Computed values

Q: What does r²SCAN give for ordered Ba0.5Ca0.5CuGa (#164)?
A: The volume per atom is 23.2 A^3/atom.

Task: estimate the HSE06 result for the (110) surface of K2AlF5 (P4/mmm) (ending in half a plane of K over F, from the bulk band edges).
Answer: surface ionization potential 7.06 eV

Q: What does r²SCAN give for ZrTi2AgIn2 (#139)?
A: The lowest optical phonon frequency at Γ (imaginary shown as negative) is 72.67 1/cm.

Q: What does r²SCAN give for Ca2Ir3AuGa4 (P-4m2)?
A: The real dielectric function ε_1(633 nm) is -8.4 and the imaginary dielectric function ε_2(633 nm) is 21.

Q: What does r2SCAN+DMFT at 600 K with a fixed double counting, paramagnetic give for La2MnRh4B4 (#69) (double counting: fixed, bands: r2scan, kelvin: 600)?
A: The DMFT bandgap E_g in the PM phase is 0.0 eV, the largest long-lived local moment along one axis in paramagnetic DMFT is 1.37 Bohr magnetons and the largest equal-time local moment along one axis in DMFT is 2.25 Bohr magnetons.

Task: estimate the r²SCAN result for ScFeSi2 (#64).
Answer: shear modulus 100 GPa, elastic modulus (E) 242 GPa, transverse contraction ratio 0.21, density 4.63 g/cm^3, bulk modulus B 136 GPa and A_U 0.14
Experiment gives it a density of 4.52 g/cm³ (X-ray density, X-ray diffraction).

Task: estimate the r2SCAN+U result for a neutral V vacancy in SrV13O18 (P1) (site 1a at 0.92 0.81 0.49, V-rich).
Answer: change in net magnetic moment 1 Bohr magnetons

Q: What does r2SCAN+rVV10 give for amorphous ZrO2 (remark: a learned potential made the glass)?
A: The Cahill–Pohl κ_min at room temperature is 1.1 W/(m·K), the Cahill-Pohl minimum thermal conductivity at high temperature is 1.3 W/(m·K), the longitudinal acoustic velocity is 5.99 km s⁻¹ and the shear sound velocity is 3.07 km s⁻¹.

Q: What does SG4 give for ZrRuAuZn (Pmmm)?
A: The ΔH_f is -0.36 eV atom⁻¹.

Task: estimate the r²SCAN result for Ca3Sc2HfAs6 (#12).
Answer: absorptive part of the interband relative permittivity at 3 eV 5.2 and absorptive part of the interband relative permittivity at 5 eV 9.6

Task: estimate the HSE06 result for AlGaSe5 (#82) (at 0.5 GPa).
Answer: calculated E_g^dir 2.488 eV

Q: What does vdW-DF-cx give for Cs2HgSn3S8 (#19)?
A: The ΔH_f is -0.65 eV atom⁻¹.

Q: What does r²SCAN give for Ca2YbSbO6 (#7)?
A: The E_hull is 0.0 meV per atom, the cohesive energy is 5.39 eV atom⁻¹, the density is 6.04 g/cm^3 and the formation enthalpy with spin-orbit coupling is -2.822 eV atom⁻¹.

Task: estimate the r2SCAN+rVV10 result for In3AsSe6 (#2).
Answer: E_hull 35 meV per atom, cohesive energy 3.23 eV atom⁻¹ and density 5.44 g/cm^3

Q: What does SOGGA give for HoSCl (Pmmn) (at 8 GPa)?
A: The magnetic moment is 1.33 Bohr magnetons per atom.

Q: What does r²SCAN give for ordered VGa0.25Al0.75 (#12) (remark: metallic, and in good metals electrons carry most of the heat)?
A: The B/G is 1.45, the speed of longitudinal sound waves is 6.51 km s⁻¹, the transverse wave speed c_T is 3.90 km s⁻¹, the mean sound speed is 4.32 km s⁻¹, the Debye temp. is 528 K and the amorphous limit of the lattice thermal conductivity is 1.3 W/(m·K).

Task: estimate the r²SCAN result for ordered InAs0.4P0.6 (#160).
Answer: ΔH_f -0.37 eV atom⁻¹

Q: What does r2SCAN+rVV10 with HSE06 band edges give for P42/mnm SnO2(100) on R-3m KLaO2(0001)?
A: The valence band offset ΔE_v (positive if lower in KLaO2) is -2.88 eV and the conduction band offset ΔE_c (positive if lower in KLaO2) is -5.16 eV.

Task: estimate the r²SCAN result for Na4U3HfN8 (#166).
Answer: electron density-of-states effective mass 16 m_e, effective density of states at the conduction band edge at room temperature 1.6e+21 cm^-3, energy separation to the next conduction band of the same spin 0.00 eV, effective mass of holes 49 m_e, m_h* (DOS) 26 m_e and effective density of states in the valence band at room temperature 3.3e+21 cm^-3

Q: What does r²SCAN give for PuP5 (#11)?
A: The effective mass of electrons at an angle of 10° to [10−1] is 0.71 m_e, the electron effective mass along [101] is 2.9 m_e and the m_e* along b is 5.5 m_e.

Q: What does r2SCAN+rVV10 give for Li3Sr2CaBi3 (#193)?
A: The ΔH_f is -0.97 eV atom⁻¹.

Q: What does HSE06 give for MgPbSn2S3Se (#6)?
A: The calculated electronic band gap is 0.20 eV.

Q: What does r²SCAN give for Sc4CCl6 (#55)?
A: The density of states at the Fermi level is 0.36 per eV per atom.

Task: estimate the r2SCAN0 result for Nowotny–Juza LiCdP.
Answer: cell length a 6.071 Å
When it is measured, a = 6.089 Å (powder X-ray diffraction).

Q: What does r2SCAN+rVV10 give for Cs5KH6 (#12)?
A: The volume per atom is 29.5 A^3/atom.

Q: What does r²SCAN give for BaRh2Sn (#194)?
A: The density of states at the Fermi level is 0.64 per eV per atom.

Task: estimate the r²SCAN result for a neutral O vacancy in Ag6SiO4(SeO4) (#141) (site 16h at 0 0.06 0.43, O-rich).
Answer: formation energy before relaxation 1.38 eV and change in net magnetic moment 0.0 Bohr magnetons

Q: What does r²SCAN give for TiRuRhZn (#99)?
A: The principal component of the electric field gradient at the zinc site is -0.42 ×10²¹ V/m², the electric field gradient asymmetry η at the zinc nucleus is 0.00, the magnitude of C_Q(Zn) is 1.23 MHz and the highest zero-field quadrupole resonance frequency of the Zn nuclei is 0.370 MHz.

Task: estimate the r²SCAN result for CaZr2Pt2 (#139).
Answer: ΔH_f -0.92 eV atom⁻¹

Q: What does HSE06 give for KCuAuBr6 (#1)?
A: The max. abs. magnetic moment per Cu atom (within atomic spheres) is 0.55 Bohr magnetons.

Task: estimate the r²SCAN result for GeAs3 (#166).
Answer: ΔH_f 0.04 eV atom⁻¹

Task: estimate the r2SCAN+rVV10 with HSE06 band edges result for a cubic HfO2 (110)/trigonal CdAs2O6 (10-10) junction.
Answer: valence band offset ΔE_v (positive if lower in CdAs2O6) 0.848 eV and conduction band offset ΔE_c (positive if lower in CdAs2O6) 2.06 eV